Calculated properties

Bi2SmLi3 (space group #164) was studied in HSE06, where its undoped conductivity over relaxation time (300 K) equals 2.6 ×10¹⁸ per Ω m s, its undoped conductivity over relaxation time (600 K) equals 5.8 ×10¹⁸ per Ω m s and its undoped conductivity over relaxation time (900 K) equals 9.8 ×10¹⁸ per Ω m s.
Within r2SCAN+rVV10, AgRb2Cl3 (space group #62) is found to have a gap slope with pressure of 56.8 meV/GPa, a calculated gap slope with log volume of -1.19 eV, a calculated least direct gap slope with log volume of -1.19 eV and a hydrostatic bulk modulus of 21.0 GPa. Experimentally, it has a bulk modulus of 19.5 GPa (single crystal, 293 K, single-crystal X-ray diffraction in a diamond anvil cell).
NiCoY2Si4 (space group #38) was studied in r²SCAN, where its field gradient Vzz (Co) equals 1.51 ×10²¹ V/m², its field gradient's asymmetry (Co) equals 0.84, its quadrupole coupling size (Co) equals 15.3 MHz, its highest NQR line (Co) equals 3.04 MHz, its field gradient Vzz (Ni) equals -0.58 ×10²¹ V/m² and its field gradient's asymmetry (Ni) equals 0.16.
A La(W) center in 2H-tungsten diselenide was studied in HSE06 (remark: further charges may be stable), where its emission width at 300 K (electron capture at charge 0) equals 0.18 eV.
Within r2SCAN with spin–orbit coupling, p-type conduction in β-yttrium pyrosilicate (space group #12) is found to have a Seebeck coefficient at 900 K (doping 1e+18 per cm³) of 844 μV/K, a Seebeck coefficient at 900 K (doping 1e+19 per cm³) of 646 μV/K, a Seebeck coefficient at 900 K (doping 1e+20 per cm³) of 448 μV/K and a Seebeck coefficient at 900 K (doping 1e+21 per cm³) of 253 μV/K.
Within r2SCAN with spin–orbit coupling, negative charge carriers (e⁻) in beta-hafnium molybdate (space group #15) is found to have a Seebeck coefficient at 300 K (doping 1e+18 per cm³) of -584 μV/K, a Seebeck coefficient at 300 K (doping 1e+19 per cm³) of -387 μV/K, a Seebeck coefficient at 300 K (doping 1e+20 per cm³) of -203 μV/K and a Seebeck coefficient at 300 K (doping 1e+21 per cm³) of -77 μV/K.
CeAgNa2Br8 (space group #2) was studied in HSE06, where its calculated band gap equals 1.17 eV.
Within r²SCAN, Ni2CoMn (space group #123) is found to have a bulk modulus of 174 GPa.
AgPd8As2 (space group #12) was studied in r²SCAN, where its permittivity at 633 nm (ε1) equals -4.1 and its permittivity at 633 nm (ε2) equals 18.
Within TM, Pb3SnNa4Br12 (space group #87) (remark: doubtful: it includes the strain energy of another functional's geometry) is found to have an energy of formation of -1.17 eV per atom.
CrMg2BiO6 (space group #63) was studied in r2SCAN+U, where its calculated band gap equals 0.17 eV.
Within r²SCAN, Pb2OsO6H (space group #8) is found to have a volume of 13.7 Å³ per atom.
Within r²SCAN, Zr6RuRh (space group I4/mmm) (remark: metallic, and in good metals electrons carry most of the heat) is found to have a bulk over shear modulus of 2.47, a longitudinal sound speed of 4.93 km/s, a transverse sound speed of 2.53 km/s, a mean sound speed of 2.83 km/s, a Debye temperature of 310 K and a minimum lattice thermal conductivity of 0.75 W/(m K).
Within HSE06, AlB3P4 (space group #8) (under biaxial strain of -0.8% in the (010) plane) is found to have a calculated smallest direct gap of 1.607 eV.
Within r2SCAN+D3(BJ), In3AlP2As2 (space group Amm2) (+1% uniaxial strain along [001]) is found to have a calculated band gap of 1.04 eV.
Within r²SCAN, barium dichromate (space group #15) is found to have a r2SCAN gap without the coupling of 2.93 eV.
Within r2SCAN+rVV10 with HSE06 band edges, a La(i) center in LaSb3Te6 (space group #11) (remark: further charges may be stable) is found to have a zero phonon line (electron capture at charge +2) of 0.61 eV, a relaxation energy (electron capture at charge +2) of 0.27 eV, a mean phonon energy (electron capture at charge +2) of 11 meV, a lower bound on the Huang Rhys factor (electron capture at charge +2) of 25.4, a classical barrier to nonradiative capture (electron capture at charge +2) of 0.10 eV and an emission peak if radiative (electron capture at charge +2) of 0.34 eV.
Within PBEsol+DMFT at 600 K with a fixed double counting, GaFe4S8 (space group #216) (double counting: fixed, bands: pbesol, kelvin: 600) is found to have a magnetic ions' share of the states at the poorer edge of the gap by DMFT, taken as 0 if there is no gap or a wide band sets it of 0.00 %.
Ti3Mo3Si2 (space group R32) was studied in r²SCAN, where its energy of formation equals -0.50 eV per atom.
Within r2SCAN with HSE06 band edges, Be on B's site in Ca2B6O11 (space group P21/c) (site 4e at 0.01 0.25 0.99) (remark: further charges may be stable) is found to have an emission width at 300 K (electron capture at charge 0) of 0.93 eV.
Within r2SCAN+rVV10, a-HfO2-Al2O3-La2O3-SiO2 (29.1 mol% Al2O3, 6.6 mol% SiO2 and 3.3 mol% La2O3, balance HfO2) (remark: a learned potential made the glass) is found to have a Cahill-Pohl minimum thermal conductivity at 300 K of 1.1 W/(m K), a Cahill-Pohl minimum thermal conductivity at high temperature of 1.2 W/(m K), a longitudinal speed of sound of 5.40 km/s and a transverse speed of sound of 2.92 km/s.
Within GGA-PBEsol, Ga4InLiSe8 (space group #111) is found to have a shear modulus (Hill average) of 17.17 GPa, a Young's modulus (Hill average) of 44.01 GPa, an elastic constant C11 of 58.64 GPa, an elastic constant C12 of 42.54 GPa and an elastic constant C13 of 20.36 GPa.
InCa2BaO4F (space group #140) was studied in SevenNet-0 (machine-learned potential), where its shear modulus (Hill average) equals 42.22 GPa, its Young's modulus (Hill average) equals 107.7 GPa, its elastic constant C11 equals 126.0 GPa, its elastic constant C12 equals 53.67 GPa, its elastic constant C13 equals 45.10 GPa and its elastic constant C33 equals 185.1 GPa.
MoSe6ICl6 (space group #2) was studied in r2SCAN+U+rVV10, where its electron density of states mass equals 3.8 m_e, its effective density of conduction states at 300 K equals 1.9e+20 per cm³, its distance to the next conduction band of its spin equals 0.03 eV, its distance to the conduction bottom of the other spin equals 0.93 eV, its hole mass equals 1.9 m_e and its hole density of states mass equals 2.2 m_e.